Calculated properties

Compound & Space group & Functional & Result & lab value \\
\hline
LaScRuGe₂ & #119 & DFT (r2SCAN) & E_above_hull 81 meV per atom; cohesion energy 5.21 eV/atom; total density of states (TDOS) at EF 0.56 per eV per atom; bare electronic specific heat coefficient γ 6.60 mJ/(mol K²); mass density 7.02 g/cm^3 & - \\
LiLuPtPb & F-43m & DFT (r2SCAN) & E_above_hull 52 meV per atom; cohesion energy 4.40 eV/atom; total density of states (TDOS) at EF 0.005 per eV per atom; bare electronic specific heat coefficient γ 0.044 mJ/(mol K²); mass density 12.83 g/cm^3; heat of formation with spin-orbit effects included -0.784 eV/atom & - \\
Y₄PdZn₃ & #123 & DFT (r2SCAN) & E_above_hull 3 meV per atom; cohesion energy 3.64 eV/atom; total density of states (TDOS) at EF 0.74 per eV per atom; bare electronic specific heat coefficient γ 13.92 mJ/(mol K²); mass density 6.13 g/cm^3 & - \\
CeIrSn & #189 & DFT (r2SCAN) & E_above_hull 0.0 meV per atom; cohesion energy 5.69 eV/atom; total density of states (TDOS) at EF 0.76 per eV per atom; bare electronic specific heat coefficient γ 5.37 mJ/(mol K²); mass density 11.42 g/cm^3; heat of formation with spin-orbit effects included -0.901 eV/atom & Sommerfeld coefficient = 80.1 mJ/(mol K²) (as C/T, which magnetic correlations raise, at about 2 K, from the heat capacity) \\
SrYAg₂ & #38 & DFT (r2SCAN) & E_above_hull 82 meV per atom; cohesion energy 3.14 eV/atom; total density of states (TDOS) at EF 0.60 per eV per atom; bare electronic specific heat coefficient γ 5.68 mJ/(mol K²); mass density 5.93 g/cm^3 & - \\
Sr₂Pd₅Sb₂ & #123 & DFT (r2SCAN) & E_above_hull 100 meV per atom; cohesion energy 3.92 eV/atom; total density of states (TDOS) at EF 0.40 per eV per atom; bare electronic specific heat coefficient γ 8.55 mJ/(mol K²); mass density 8.00 g/cm^3; heat of formation with spin-orbit effects included -0.672 eV/atom & - \\
Ca₂Au₃Si & #25 & DFT (r2SCAN) & E_above_hull 33 meV per atom; cohesion energy 3.91 eV/atom; total density of states (TDOS) at EF 0.35 per eV per atom; bare electronic specific heat coefficient γ 4.98 mJ/(mol K²); mass density 8.90 g/cm^3; heat of formation with spin-orbit effects included -0.743 eV/atom & - \\
LuPt₂Be & #63 & DFT (r2SCAN) & E_above_hull 0.0 meV per atom; cohesion energy 5.98 eV/atom; total density of states (TDOS) at EF 0.29 per eV per atom; bare electronic specific heat coefficient γ 2.76 mJ/(mol K²); mass density 14.55 g/cm^3; heat of formation with spin-orbit effects included -1.079 eV/atom & - \\